| formula | symmetry | functional | remark | result | measured |
|---|---|---|---|---|---|
| InGaO₃ II | - | HSE06 | - | computed least direct gap 3.51 eV; computed band gap with spin-orbit coupling 3.28 eV | InGaO3 (β-Ga2O3 type, C2/m): band gap = 3.3 eV (approximate) |
| Bi₂VSe₄ | C2/m | r2SCAN+rVV10 | - | computed least direct gap 0.50 eV; computed band gap with spin-orbit coupling 0.13 eV | - |
| Ba₃Hf₂O₇ | I4/mmm | r2SCAN | - | computed least direct gap 4.25 eV | - |
| ZnV2Cl6 | C2/m | HSE06 | - | computed least direct gap 4.00 eV | - |
| RbNaV2O6 | C2/c | HSE06 | - | computed least direct gap 4.87 eV; computed band gap with spin-orbit coupling 4.86 eV | - |
| Cs₂NbO₄H | Cmc2₁ | HSE06 | - | computed least direct gap 5.45 eV; computed band gap with spin-orbit coupling 5.35 eV | - |
| SrZnS2 | Pmn21 | r2SCAN | - | computed least direct gap 2.24 eV | - |
| wurtz-kesterite Li₂ZnSnS₄ | - | HSE06 | - | computed least direct gap 3.37 eV; computed band gap with spin-orbit coupling 3.35 eV | band gap = 2.87 eV (powder, diffuse reflectance) |
| BaSbF5 | Pbcm | HSE06 | - | computed least direct gap 6.23 eV; computed band gap with spin-orbit coupling 6.09 eV | - |
| Hg₄BeIn₂Te₈ | I4̄m2 | HSE06 | - | computed least direct gap 1.15 eV | - |
| SrNbO₂N (strontium niobium oxynitride) | P4₂/mcm | HSE06 | - | computed least direct gap 1.35 eV; computed band gap with spin-orbit coupling 1.31 eV | SrNbO2N (alloy, I4/mcm): band gap = 1.9 eV (optical absorption edge); SrNbO2N (phase not stated): band gap = 1.8 eV |
| Bi₂Mn₂O₃S₂ | I4/mmm | HSE06 | - | computed least direct gap 2.09 eV | - |
| ZnNiGeO₄ | P4₁22 | HSE06 | - | computed least direct gap 3.75 eV; density 6.06 g/cm³; energy above competing phases -20 meV/atom | - |
| magnesium aluminate spinel | - | HSE06 | - | computed least direct gap 7.22 eV | - |
| In2Mo3O12 | Pbcn | HSE06 | - | computed least direct gap 5.52 eV; computed band gap with spin-orbit coupling 5.50 eV | - |
| chalcopyrite silver gallium telluride | - | HSE06 | - | computed least direct gap 1.23 eV | band gap = 1.32 eV (chalcopyrite, 298 K, direct) |
| MgAl4GeN6 | P21 | HSE06 | - | computed least direct gap 4.77 eV; computed band gap with spin-orbit coupling 4.77 eV | - |
| C₁₃H₁₉N₃O₅ | P2₁ | HSE06 | - | computed least direct gap 4.20 eV; computed band gap with spin-orbit coupling 4.17 eV | - |
| Rb₂NaTlBr₄ | P2/m | HSE06 | - | computed least direct gap 4.49 eV; computed band gap with spin-orbit coupling 4.14 eV; computed least direct gap with spin-orbit coupling 4.28 eV | - |
| Na3La2NdTe6 | C2/m | HSE06 | 4f levels left out | computed least direct gap 2.34 eV; computed band gap with spin-orbit coupling 1.69 eV; computed least direct gap with spin-orbit coupling 2.22 eV | - |
| Rb2LiSb | Cmcm | HSE06 | - | computed least direct gap 1.56 eV; computed band gap with spin-orbit coupling 1.33 eV; computed least direct gap with spin-orbit coupling 1.45 eV | - |
| Sc₂RhAl | F4̄3m | HSE06 | - | computed least direct gap 1.29 eV; computed band gap with spin-orbit coupling 0.67 eV | - |
| CuInTiS₃ | Cmcm | HSE06 | - | computed least direct gap 0.41 eV; computed band gap with spin-orbit coupling 0.37 eV; computed least direct gap with spin-orbit coupling 0.41 eV | - |
| RbLi₂CeBr₆ | R3̄ | HSE06 | - | computed least direct gap 4.83 eV | - |